Computed values

[r²SCAN+rVV10] KCsGeSe2S in #12: energy spacing of the two uppermost valence bands = 0.01 eV
[r2SCAN meta-GGA] NaSbO2F2 in P21/c: per-atom electron population of the occupied Sb(5s) states = 0.7, occupied Sb 5s band center relative to the valence band maximum = -7.96 eV, per-atom electron population of the occupied Sb(5p) states = 1.0, occupied Sb 5p band center relative to the valence band maximum = -4.46 eV, per-atom electron population of the occupied O(2p) states = 5.1, occupied O 2p band center relative to the valence band maximum = -1.66 eV
[PET-MAD-S 1.6 (machine-learned potential)] B19 RhMo in #51, sheared by +1.5% between the [100] and [001] axes: lowest optical phonon frequency at Γ (imaginary shown as negative) = 121.0 cm-1
[r2SCAN meta-GGA] Sr7ZrB6O18 in #148: per-axis rms displacement of Sr atoms from equilibrium at 0 K = 0.043 Å, per-axis rms displacement of Zr atoms from equilibrium at 0 K = 0.034 Å, per-axis rms displacement of B atoms from equilibrium at 0 K = 0.054 Å, per-axis rms displacement of O atoms from equilibrium at 0 K = 0.063 Å
[r2SCAN meta-GGA] dipotassium hexafluorozirconate (K2ZrF6) in #189: formation energy per atom = -3.7 eV/atom
[r²SCAN+rVV10] Sb8Se3 in #166: per-atom electron population of the occupied Sb(5s) states = 1.8, band center ε_5s − EF of occupied Sb states = -9.33 eV, per-atom electron population of the occupied Sb(5p) states = 3.0, band center ε_5p − EF of occupied Sb states = -3.62 eV, per-atom electron population of the occupied Se(4p) states = 4.4, band center ε_4p − EF of occupied Se states = -3.68 eV
[r²SCAN with HSE06 band edges] CaIn2S4 in Cccm, In on S's site, site 8l at 0.21 0.93 0 (remark: further charges may be stable): zero-phonon line (ZPL) for electron capture at q = +3 = 1.85 eV, dFC (electron capture, initial charge state +3) = 0.49 eV, average phonon energy for electron capture in charge state +3 = 21 meV, Huang–Rhys factor S (lower bound, electron capture, q = +3) = 24.0, classical energy barrier to non-radiative electron capture by the defect in charge state +3 = 0.94 eV, photoluminescence peak energy for radiative recombination of a conduction-band electron with the defect in charge state +3 = 1.36 eV
[r2SCAN meta-GGA] AuY2Si3 in #69: 450 nm reflectance = 47 %, 550 nm reflectance = 52 %, 633 nm reflectance = 52 %, 650 nm reflectance = 52 %
[r²SCAN+rVV10] non-crystalline Se70Ge30 (remark: a learned potential made the glass; this method failed its lab check; its conductivities tend to be low): thermal conductivity (Allen-Feldman, 300 K) = 0.147 W/m-K, thermal diffusivity D at T = 300 K = 0.119 mm²/s
[HSE06 hybrid DFT] strontium tin oxide (SrSnO3) in #74, sheared by +1.5% between the [010] and [100] axes: calculated band gap = 3.5 eV [experiment: unstrained SrSnO3 (Pnma): optical gap = 4.1 eV (roughly, an indirect gap, at an unstated temperature)]
[r2SCAN meta-GGA] (1 0 0)-oriented Ru2Ca4O9 surface in #14, outermost layer a half layer of Ca, subsurface O and CaO: μ_loc (topmost Ru atoms) = 1.35 μB
[r2SCAN meta-GGA] Y5P4Te in #71: 400–700 nm absorption cross section per volume of a sphere in water in the small-particle limit = 9.7 μm²/μm³, 700–1350 nm absorption cross section per volume of a sphere in water in the small-particle limit = 9.0 μm²/μm³
[r2SCAN meta-GGA] Mn3CoAl4 in P4/mmm, (001) surface, ending in Al over Co and, on the other side, ending in Mn over Al, Mn and Al: surface energy γ̄ (mean of top and bottom surfaces) = 1.91 J m⁻², directionally averaged mean tensile surface stress f = -0.2 N/m
[r²SCAN with HSE06 band edges] CaAlO(BO3) in Ccc2, interstitial H: (+1/-1) thermodynamic transition level above the valence band edge = 4.38 eV, (+1/-1) thermodynamic transition level below the conduction band edge = 2.21 eV
[r2SCAN meta-GGA] MgIrSb in Pnma: nearest-neighbour bond length d(Ir–Sb) = 2.61 Å, nearest-neighbour bond length d(Mg–Ir) = 2.92 Å
[r2SCAN meta-GGA] In2ScS4 in #74: elastic shear modulus = 17.1 GPa, Young's modulus of elasticity = 47.1 GPa, Poisson's coefficient ν = 0.38, calculated density = 4.09 g/cm3, bulk modulus (K) = 62.5 GPa, universal anisotropy = 0.53